Calculated properties

Formula; Symmetry; System; Theory; V/N [A^3/atom]; experiment
cubic trivanadium silicide; -; -; r2SCAN; 12.8; volume 13.03 Å³/atom (diffraction)
tetragonal Al₂LuLaO₆; P4/mmm; pressure: 12 GPa; PET-OMAD-S (machine-learned potential); 9.8; -
orthorhombic WMnO₃F₂; Cmcm; -; r²SCAN+U; 13.3; -
trigonal UNaKBr₆; P3̄1c; -; r²SCAN+U; 37.5; -
Cu2Sb-type manganese aluminum germanide; -; [001] axis strained uniaxially by -2%; SevenNet-0 (machine-learned potential); 15.0; unstrained MnAlGe (P4/nmm): volume 15.15 Å³/atom (diffraction)
NaPu2Br6; R3; -; r²SCAN+U; 36.4; -
monoclinic V₃BaO₈; P2₁/m; -; r²SCAN+U; 13.5; -
monoclinic potassium hexafluoroyttrate; -; -; HSEsol; 18.2; -